With r²SCAN, we obtain for RhVO4 (Cmcm) a distance to the convex hull of 0.0 meV/atom, an energy of cohesion of 5.44 eV atom⁻¹ and a D_calc of 5.02 g/cm3.
Calculations on GaTeBr (#58) with HSE06+D3 yield a magnetic moment per atom of 0.00 μB/atom.
Calculations on ZrCoSn (P-62m) with r²SCAN yield a reflectance at 450 nm of 53 %, a reflectance at 550 nm of 54 %, a reflectance at 633 nm of 55 % and a reflectance at 650 nm of 54 %.
Calculations on Ca2IrSb2 (C2/m) with r²SCAN+rVV10 yield a formation energy from the elements of -0.86 eV atom⁻¹.
Calculations on a vacancy on the yttrium sublattice in Y3ScO6 (#148) with r²SCAN with HSE06 band edges yield an emission linewidth at 300 K for electron capture by the -2 charge state of 0.68 eV.
With r²SCAN, we obtain for Cu2MnGeS4 (I-42m) a density-of-states mass of conduction electrons of 0.45 m_e, an effective DOS N_c (T = 300 K) of 7.5e+18 cm^-3, a spacing of the two lowest conduction bands in the spin channel of the CBM of 0.84 eV, a m_h* of 1.6 m_e, a density-of-states mass m_d* for holes of 2.7 m_e and an effective valence band density of states (300 K) of 1.1e+20 cm^-3.
With HSE, we obtain for WMoRu2 (#47) a S-wave velocity of the polycrystalline material of 2.964 km s⁻¹ and a Debye temperature (elastic) of 406.7 K.
Calculations on PbB12H12 (#159) with r²SCAN yield a distance to the convex hull of 0.0 meV/atom, an energy of cohesion of 4.41 eV atom⁻¹, a D_calc of 2.34 g/cm3 and a DFT+SOC formation energy of -0.188 eV atom⁻¹.
Calculations on HgBe4Se5 (#33) with r²SCAN yield a formation energy from the elements of -0.77 eV atom⁻¹.
Calculations on MgGaAlTe2Se2 (#1) with r²SCAN+rVV10 yield an elastic constant C44 of 29.9 GPa, an elastic constant C55 of 29.7 GPa, an elastic constant C66 of 23.3 GPa, an elastic constant C14 of -0.7 GPa, an elastic constant C15 of -1.0 GPa and an elastic constant C16 of -1.1 GPa.
Calculations on ZrCrAl6 (#123) with MACE-MPA-0 (machine-learned potential) yield a wavenumber of the lowest-lying optical phonon at the Brillouin zone centre (negative if imaginary) of 144.5 cm-1.
With AM05, we obtain for L10 PdCu (#123) a mean atomic volume of 13.0 Å^3/atom. When PdCu (Pm-3m) is measured, the volume is 13.34 Å³/atom (diffraction).